DFT results

## monoclinic B2Rh5 (space group C2/c)
r2SCAN meta-GGA results
density: 10.91 g/cm³
energy above competing phases: 31 meV/atom
cohesive energy: 5.89 eV/atom
states at Fermi level: 0.98 per eV per atom

## E-phase NiSiTi
DFT (PBE) results
volume: 13.2 Å³ per atom
observed: volume 13.19 Å³/atom (diffraction)

## rhombohedral calcium subnitride (space group R-3m)
revPBE results
remark: without LO-TO splitting
highest zone-center phonon: 396 cm⁻¹

## RbICl2 (space group Pa-3)
r2SCAN meta-GGA results
magnetic moment: 0.00 μB per atom

## orthorhombic AgSr (space group Pnma)
r²SCAN+rVV10 results
volume: 30.9 Å³ per atom
observed: volume 31.64 Å³/atom (diffraction)

## tetragonal aluminium orthophosphate (space group I-4)
Slack's formula on r²SCAN's elastic constants results
lattice thermal conductivity at 300 K by Slack's formula: 14.3 W/(m K)

## tetragonal AgRhY2 (space group P4/mmm)
isotropic Eliashberg theory in PBEsol results
superconducting temperature by isotropic Eliashberg theory: 0.0 K

## monoclinic Br2S2Sn3 (space group C2/m)
r²SCAN+rVV10 results
density: 4.86 g/cm³
energy above competing phases: 40 meV/atom
cohesive energy: 3.40 eV/atom